Computed values

* SrGa4Te7 (Pmn21): r2SCAN+rVV10 energy above hull (E_hull) 52 meV atom⁻¹, cohesive energy of the solid 3.25 eV per atom, volumetric mass density 5.24 g/cc, heat of formation with spin-orbit effects included -0.611 eV per atom
* LaRhH6 (R-3m): DFT (PBEsol) (remark: without LO-TO splitting) highest-frequency Γ mode without LO–TO splitting 1949 cm^-1
* silicon dioxide (SiO2) (I-42d): hybrid DFT (HSE06) calculated E_g^dir 7.720 eV; vs measured: SiO2 (P42/mnm): optical gap 8.75 eV (single crystal, 290 K, optical absorption threshold)
* CaPt2 (P6_3/mmc), (10-10) slab, d_slab = 4.6 Å: hybrid DFT (HSE06) density of electronic states g(E) within roughly 0.2 eV on either side of the Fermi level 0.403 states/eV per atom
* C40 vanadium disilicide, +1% isotropic strain within the (11-20) plane: optB88-vdW density of electronic states g(E) within roughly 0.2 eV on either side of the Fermi level 0.587 states/eV per atom
* PbCdSnTe3 (Imm2): DFT (r2SCAN) (remark: without LO-TO splitting) highest-frequency Γ mode without LO–TO splitting 116 cm^-1
* Ba6AsSe3S2 (C2/m): r2SCAN+rVV10 total magnetic moment per atom 0.0 μB/atom
* NaNiIO6 (P312): DFT (r2SCAN) m* of holes parallel to the (001) plane 6.0 m_e, effective hole mass along the crystallographic c axis 6.8 m_e
* Fe5Cr(PO4)6 (R3): r2SCAN+U E_form -2.2 eV per atom
* C7H7Br2N (P2_1/c): r2SCAN+rVV10 shifted to the HSE06 gap direct absorption onset at α = 1 μm⁻¹ 4.45 eV, calculated E_onset − E_g 0.05 eV, direct absorption onset at α = 10 μm⁻¹ 4.58 eV, absorption coefficient at 589 nm from direct transitions 0.00 per μm, ideal solar conversion efficiency of a 0.5 micron thick PV cell without phonon-assisted absorption 0.0 %
* K2PbZnCl6 (R-3): r2SCAN shifted to the HSE06 gap+SOC direct absorption onset at α = 1 μm⁻¹ 4.31 eV, calculated E_onset − E_g 0.55 eV, direct absorption onset at α = 10 μm⁻¹ 4.31 eV, absorption coefficient at 589 nm from direct transitions 0.00 per μm, ideal solar conversion efficiency of a 0.5 micron thick PV cell without phonon-assisted absorption 0.0 %
* Ni5Cr(PO4)6 (R3): r2SCAN+U shifted to the HSE06 gap long-wavelength refractive index 3.22, optical permittivity ε_opt 10.4, index of refraction at 589 nm 0.97, Δn(λ → ∞) 0.288, birefringence at 589 nm 0.014, direct absorption onset at α = 1 μm⁻¹ 0.64 eV
* BaInAlTe4 (P4/nbm): hybrid DFT (HSE06) calculated energy gap 1.7 eV
* Pd2NiF8 (C2/m): HISS (remark: not the ground state) highest spin moment of any atom 1.786 μB
* InGaZnO4 (P2/m), Ga on Zn's site next to N on O's site, an ordered alloy: PBE0 (+/0) level relative to the valence band maximum 1.77 eV
* LiOTf (LiCSO3F3) (P2_1/c): r2SCAN+SOC r2SCAN E_g w/ SOC 7.47 eV
* amorphous (SiO2)0.695(Al2O3)0.198(CaO)0.108: r2SCAN+rVV10 (remark: a learned potential made the glass) Cahill-Pohl lower limit to the thermal conductivity at room temperature 1.1 W/m-K, Cahill–Pohl κ_min in the high-temperature limit 1.3 W/m-K, longitudinal wave velocity 6.13 km s⁻¹, transverse acoustic velocity 3.53 km s⁻¹
* Ag2HgGeS4 (I-42m), holes: r2SCAN+SOC (remark: The undoped crystal's own electrons and holes change the coefficient by 10 μV/K or more up to 10¹⁸ per cm³ at 600 K and up to 10¹⁹ at 900 K, and the second set's often at heavier doping and lower temperature too. Those values, of which some even have their sign reversed, hang on the gap, and on giving electrons and holes the same relaxation time. r2SCAN usually makes a gap too narrow. HSE06 gives these bands a gap of 1.22 eV) thermoelectric power (TEP) at room temperature with doping of 1e+18 per cubic centimetre 592 uV/K, thermoelectric power (TEP) at room temperature with doping of 1e+19 per cubic centimetre 399 uV/K, thermoelectric power (TEP) at room temperature with doping of 1e+20 per cubic centimetre 228 uV/K, thermoelectric power (TEP) at room temperature with doping of 1e+21 per cubic centimetre 93 uV/K
* C6H13NO3 (P-1): r2SCAN+rVV10 splitting of the top two valence bands 0.00 eV
* SrPdS2 (Cmcm): DFT (r2SCAN) energy above hull (E_hull) 91 meV atom⁻¹, cohesive energy of the solid 4.33 eV per atom, volumetric mass density 4.56 g/cc
* ZnHfS3 (R-3c): DFT-LDA E_form -1.3 eV per atom
* BaSrPtGa (R3m): r2SCAN+rVV10 exfoliation energy 35.0 meV/Å², E_exf 149 meV atom⁻¹, interlayer binding energy for an energetically more favourable stacking 35.7 meV/Å², monolayer density of states at the Fermi level 1.00 per eV per atom, electrostatic potential step across the monolayer 0.05 eV
* Sc2Co2In (Cmmm): DFT (r2SCAN) colour parameter L* 76, redness (a*) 0.00, b* coordinate in CIELAB colour space -1, CIE 1976 a,b chroma 1
* SrCu2O2 (I4_1/amd), Cu_i diffusion, ion charge: 1, path: the easiest: HSE06 on a learned potential's paths activation energy for migration 0.04 eV